Compound; Space group; Functional; Remark; Result; experiment
Cu3Au12Al; P4/mmm, no. 123; DFT (r2SCAN); -; "average Bader volume of Cu 11.5 Å^3; average Bader volume of Au 18.2 Å^3; average Bader volume of Al 8.0 Å^3"; -
β-GaAlO3; -; DFT (r2SCAN); without LO-TO splitting; highest-frequency Γ mode without LO–TO splitting 801 cm-1; -
C10H10I4N2Pt; C2/m, no. 12; HSE06+D3(BJ); -; calculated minimum direct band gap 1.446 eV; -
Y3Sc; Cmcm, no. 63; DFT (r2SCAN); -; net magnetic moment μ 0.7 μ_B/atom; -
Pt6InGa; P4/mmm; DFT (r2SCAN); -; "magnitude of C_Q(Ga) 3.23 MHz; highest Ga NQR frequency 1.62 MHz"; -
Mn3Si; P63/mmc, no. 194; SevenNet-0 (machine-learned potential); not the ground state; volume 11 A^3/atom; Mn3Si (Fm-3m): volume = 11.71 Å³/atom (diffraction)
Sc2NiRhIn4; Amm2; DFT (r2SCAN); -; "unscreened plasma energy of the conduction electrons 3.85 eV; lowest principal unscreened plasma frequency 3.33 eV; lowest plasmon excitation energy 12.62 eV; solar absorptance α_s (opaque) 44 %; visible light transmission (VLT) through a 10 nm film 26 %; width of the photon-energy range with hyperbolic dispersion 0.00 eV"; -
TbHP4O12; P21/c; DFT (r2SCAN); -; second-order elastic constant C46 -0.7 GPa; -